formula & symmetry & theory & calculated E_gap [eV] & measured \\
\hline
high-pressure orthorhombic FeP₄ & - & r2SCAN+rVV10 & 1.10 & FeP4 (monoclinic, P21/c): band gap = 0.32 eV (300 K, thermal gap, twice the resistivity activation energy, resistivity vs temperature) \\
MgTe & P-3m1, no. 164 & DD-RSH-CAM with spin-orbit coupling & 3.15 & MgTe (F-43m): band gap = 3.6 eV \\
Zn₂PBr & I-42d, no. 122 & HSE06 & 2.84 & - \\
SrTl₂Te₂ & R-3m, no. 166 & HSE06 & 1.49 & - \\